crystal & space group & case & method & result & experimental value \\
\hline
AlB2-type TaB2 & - & - & MACE-MPA-0 (machine-learned potential) & volume 9.2 Å³/atom & volume = 8.81 Å³/atom (diffraction) \\
YSc2SbO4 & P4/mmm & - & DFT-PBE & mass density 4.48 g/cc; ΔE vs. competing phases 250 meV per atom; cohesive energy 6.27 eV/atom; Fermi-level density of states 0.20 per eV per atom & - \\
BH3 & Pm-3m & - & PBEsol+SOC & N(E) within ~0.4 eV of EF 0.083 states/eV per atom & - \\
NaAg2SbS4 & I222 & - & DFT-HSE06 & computed minimum direct band gap 1.37 eV & - \\
Li2Ba & Imma & - & DFT-r2SCAN & total magnetic moment per atom 0.00 Bohr magnetons per atom & - \\
LiBiS2 & P4/mmm & +0.75% biaxial strain in the (001) plane & DFT-PBE & volume 22.1 Å³/atom & - \\
SrCdGe & P-6m2 & - & DFT-PBE & lowest optical phonon frequency at Γ (imaginary shown as negative) 40.52 cm⁻¹ & - \\
CaAl2Si2 & P-3m1 & - & DFT-r2SCAN & E_form -0.36 eV/atom & - \\
Rb3NaBr4 & Pm-3m & - & DFT (LDA) & mean clamped-ion dielectric constant 2.790; static refractive index n(0) averaged over directions 1.670; optical anisotropy Δn (ne − no) 0.000 & - \\
LiMgPdSb & F-43m & - & DFT-PBEsol & E_form -0.60 eV/atom & - \\
Mg4Mn2GeO8 & I4/mmm & - & DFT-r2SCAN & energy of the lowest non-ferromagnetic order relative to the ferromagnetic state -99 meV per magnetic atom & - \\
CsLiWS4 & I-4 & - & DFT-HSE06 & computed minimum direct band gap 2.87 eV & - \\
GaAlP2 & P63mc & - & r²SCANh & volume 20.4 Å³/atom & - \\
LaIrI & P4/nmm & - & r²SCAN+rVV10 & volume 29.3 Å³/atom & - \\
Sm2RhPd3In2 & Pn-3m & - & DFT-PBE & bulk modulus B 102 GPa & - \\
ThAlH & Cmcm & - & r²SCAN+rVV10 & mass density 8.00 g/cc; ΔE vs. competing phases -12 meV per atom; cohesive energy 4.69 eV/atom; Fermi-level density of states 0.21 per eV per atom & - \\